r2SCAN+U+rVV10 predicts that MnCsBr3 (P63/mmc) has a largest atomic moment of 4.54 μB, a magnetisation of 0.00 T and a lead of parallel spins over the best other order of -25 meV per magnetic atom. Experimentally, MnCsBr3 (P63/mmc) has an ordered moment of 3.3 μB (for Mn, neutron diffraction).
r2SCAN shifted to the HSE06 gap with spin–orbit coupling gives Y2CaTe4 (P2/m) a calculated onset above band gap of 1.30 eV, an onset of direct absorption at 10 per μm of 2.42 eV, a direct absorption at 589 nm of 0.13 per μm and an efficiency of an ideal solar cell 0.5 μm thick by direct absorption of 6.9 %.
r2SCAN gives Am2O2I (C2/m) a formation energy of -2.76 eV per atom.
PBEsol predicts that MoZn2 (P63/mmc) has a bulk modulus of 185 GPa.
r2SCAN gives the (11-20) surface of SnPbSe2 (R-3m) (4.3 Å thick layer) a surface energy of 0.17 J/m².
r2SCAN+DMFT at 600 K, paramagnetic gives orthorhombic RhSrO3 (double counting: following, bands: r2scan, kelvin: 600) a paramagnet's gap by DMFT of 0.0 eV, a mass enhancement by DMFT of 1.22, an electronic heat capacity coefficient γ by DMFT, per formula unit of 8.6 mJ/(mol K²), a paramagnet's largest lasting local moment along one axis by DMFT of 0.23 μB and a largest instantaneous local moment along one axis by DMFT of 1.35 μB.
PBEsol gives InLaNa2Te4 (P2/m) a lowest optical phonon at the zone centre (negative if imaginary) of 26.42 cm⁻¹.
r2SCAN predicts that NiFe (Pmmn) has an interband ε2 (0.5 eV) of 33, an interband ε2 (0.75 eV) of 23, an interband ε2 (1 eV) of 23, an interband ε2 (1.25 eV) of 29, an interband ε2 (1.5 eV) of 26 and an interband ε2 (2 eV) of 23.
HSE06 predicts that CuCeBaS4 (P21/m) has a calculated band gap of 0.00 eV.
RPA on RPBE's orbitals, for r2SCAN's lowest face predicts that Ni2Ta3 (I4/mmm) has a surface energy by the RPA of 2.68 J/m².
r2SCAN+rVV10 with HSE06 band edges predicts that a Ga vacancy defect in GaBi3S6 (Cmc21) (remark: further charges may be stable) has a transition level above valence band (+3/+1) of 1.00 eV, a transition level below conduction band (+3/+1) of 1.14 eV, a transition level above valence band (+1/-1) of 1.14 eV, a transition level below conduction band (+1/-1) of 1.00 eV, a transition level above valence band (-1/-3) of 1.25 eV and a transition level below conduction band (-1/-3) of 0.89 eV.
r2SCAN gives Sc5CsSe8 (C2/m) a formation energy of -1.97 eV per atom.